compound; symmetry; case; theory; atomic volume [A^3/atom]; measured
tetragonal MnYSi; #129; -; r2SCAN; 19.3; -
orthorhombic W3Sc2O12; -; -; r2SCAN; 18.4; volume 18.17 Å³/atom (250 K, diffraction)
trigonal Mn3Se2S4; #156; -; r2SCAN; 20.4; -
monoclinic BiSe2; #12; -; rVV10; 29.1; -
Fe2Pd3Au; P4/mmm; -; EAM (force field); 14.1; -
monoclinic Hf2InTe4; #10; -; r2SCAN+rVV10; 31.8; -
trigonal Zr3HfSe6Te2; #156; -; r2SCAN+D3(BJ); 26.7; -
rhombohedral Ge2Si3; #160; -; HSE06; 21.1; -
YZnPO; R-3m; -; MACE-MPA-0 (machine-learned potential); 16.9; -
Mo2FeCoIr4; Pmmm; 1 + 1 superlattice; PBEsol; 13.3; -
B2 CoGa; Pm-3m; -; HSE06; 11.4; volume 11.98 Å³/atom (diffraction)
orthorhombic CuYPbTe3; #63; -; r2SCAN+rVV10; 28.7; -